First-principles data

Task: estimate the a learned potential, quasi-harmonic to first order, on a structure that the potential relaxed and DFT didn't result for CLu2Sn in P6_3/mmc, hexagonal.
Answer: direction-averaged linear CTE at room temperature (MLIP) 9.0 ×10⁻⁶ K⁻¹, mean linear thermal expansion coefficient from 300 to 1000 K predicted by a machine-learning potential 9.5 ×10⁻⁶ K⁻¹, average Grüneisen parameter at room temperature from a machine-learning potential 1.37, α_V K_T (300 K, ML potential) 2.49 MPa/K, linear thermal expansion coefficient along the a axis at room temperature from a machine-learning potential 9.9 ×10⁻⁶ K⁻¹ and MLIP-predicted axial thermal expansion coefficient α_b at room temperature 9.9 ×10⁻⁶ K⁻¹

Q: What does r²SCAN give for erbium niobate in I4_1/amd, tetragonal?
A: The volume per atom is 14 Å³/atom.

Q: What does r²SCAN+rVV10 give for LiAuI4 in P21/c?
A: The volume per atom is 33 Å³/atom.
As measured, it has a volume of 33.09 Å³/atom (diffraction).

Task: estimate the r²SCAN result for cubic perovskite EuNbO3 (remark: the magnetic order is undecided).
Answer: total magnetic moment per atom 1.4 μ_B/atom